Simulation summary

Experimentally, MgO (Fm-3m) has a volume of 9.34 Å³/atom (diffraction). r²SCAN+D4 predicts that rocksalt magnesium oxide has a V/N of 9.2 Å³/atom.